Computed values

We ran PET-OMAD-S (machine-learned potential) on chalcopyrite CuGaS₂ and found that its αV/3 (300 K) is 7.654 ppm/K, its Grüneisen parameter at 300 K is 0.935, its Cp(300 K) is 90.40 J/(mol K) and its entropy at 298.15 K is 119.84 J/(mol K). When it is measured, the linear thermal expansion coefficient is 8 10⁻⁶/K (chalcopyrite, 295 K, X-ray diffraction) and the heat capacity is 89.2 J/(mol K) (single crystal). We ran r2SCAN+rVV10 on rhombohedral ScInTe₂ (#160) and found that its energy above the hull (EAH) is 35 meV/atom, its E_coh per atom is 3.94 eV per atom, its total DOS at the Fermi energy is 0.08 per eV per atom, its unrenormalised electronic heat capacity coefficient is 0.76 mJ/(mol K²), its volumetric mass density is 5.67 g/cm3 and its DFT+SOC formation energy is -0.966 eV per atom. When Hf2RhIr (Cmcm) is calculated with r2SCAN, the energy above the hull (EAH) is 0.0 meV/atom, the E_coh per atom is 7.35 eV per atom, the total DOS at the Fermi energy is 0.33 per eV per atom, the unrenormalised electronic heat capacity coefficient is 3.08 mJ/(mol K²), the volumetric mass density is 15.23 g/cm3 and the DFT+SOC formation energy is -1.029 eV per atom. We ran r2SCAN on Sc5In2 (R-3m) and found that its energy above the hull (EAH) is 79 meV/atom, its E_coh per atom is 3.91 eV per atom, its total DOS at the Fermi energy is 0.82 per eV per atom, its unrenormalised electronic heat capacity coefficient is 13.58 mJ/(mol K²) and its volumetric mass density is 4.64 g/cm3. When Ca8AgSn2 (C2/m) is calculated with r2SCAN, the energy above the hull (EAH) is 51 meV/atom, the E_coh per atom is 2.80 eV per atom, the total DOS at the Fermi energy is 0.49 per eV per atom, the unrenormalised electronic heat capacity coefficient is 12.8 mJ/(mol K²), the volumetric mass density is 3.09 g/cm3 and the DFT+SOC formation energy is -0.432 eV per atom. We ran r2SCAN on tetragonal Ag₂CuGaSe₄ (#82) and found that its energy above the hull (EAH) is 57 meV/atom, its E_coh per atom is 3.12 eV per atom, its total DOS at the Fermi energy is 0.84 per eV per atom, its unrenormalised electronic heat capacity coefficient is 15.84 mJ/(mol K²) and its volumetric mass density is 5.80 g/cm3. When orthorhombic TiCu₃Ag₅ (#44) is calculated with PBEsol+DMFT, the electronic specific-heat coefficient γ is 28.908 mJ/(mol K²). We ran r2SCAN on orthorhombic LaBeGe₂ (#63) and found that its energy above the hull (EAH) is 18 meV/atom, its E_coh per atom is 4.44 eV per atom, its total DOS at the Fermi energy is 0.31 per eV per atom, its unrenormalised electronic heat capacity coefficient is 2.92 mJ/(mol K²) and its volumetric mass density is 6.27 g/cm3. We ran PBEsol+Gutzwiller on layered perovskite Sr₂RuO₄ (bands: pbesol) and found that its Gutzwiller mass enhancement m*/m is 1.11, its electronic specific heat coefficient per formula unit (Gutzwiller approximation) is 10.8 mJ/(mol K²) and its Gutzwiller rms local moment √⟨m_z²⟩ at the most magnetic site is 1.545 μ_B. Measurements on Sr2RuO4 (I4/mmm) find a Sommerfeld coefficient of 38.99 mJ/(mol K²) (K2NiF4-type, specific heat). When monoclinic Ba₈Pd₃Pt₂ (#12) is calculated with r2SCAN, the energy above the hull (EAH) is 27 meV/atom, the E_coh per atom is 3.67 eV per atom, the total DOS at the Fermi energy is 0.49 per eV per atom, the unrenormalised electronic heat capacity coefficient is 14.8 mJ/(mol K²), the volumetric mass density is 5.51 g/cm3 and the DFT+SOC formation energy is -0.565 eV per atom. We ran PBEsol+DMFT on the monoclinic HfNb₂Sn(100) surface (#11) (4.2 Å thick) and found that its electronic specific-heat coefficient γ is 14.944 mJ/(mol K²). When YCo (P21/m) is calculated with PBEsol+DMFT, the electronic specific-heat coefficient γ is 6.630 mJ/(mol K²). When a (110) surface slab of Zr₃Ti₂Zn (thickness: approx. 9 Å) is calculated with PBEsol+DMFT, the electronic specific-heat coefficient γ is 23.634 mJ/(mol K²). We ran r2SCAN on La3Pd4Sn6 (Pnma) and found that its energy above the hull (EAH) is 0.0 meV/atom, its E_coh per atom is 4.54 eV per atom, its total DOS at the Fermi energy is 0.41 per eV per atom, its unrenormalised electronic heat capacity coefficient is 12.5 mJ/(mol K²), its volumetric mass density is 8.28 g/cm3 and its DFT+SOC formation energy is -0.865 eV per atom. When monoclinic La₄B₃C₄ (#10) is calculated with r2SCAN, the energy above the hull (EAH) is 17 meV/atom, the E_coh per atom is 6.33 eV per atom, the total DOS at the Fermi energy is 0.18 per eV per atom, the unrenormalised electronic heat capacity coefficient is 4.6 mJ/(mol K²) and the volumetric mass density is 5.62 g/cm3. We ran r2SCAN+rVV10 on Zr₀.₄₇Al₀.₃₁Hf₀.₁₁Y₀.₁₁O₀.₈₀₄N₀.₆₅₈ glass (remark: a learned potential made the glass) and found that its phonon entropy at 300 K is 2.13 k_B per atom and its zero-point energy is 74.0 meV/atom.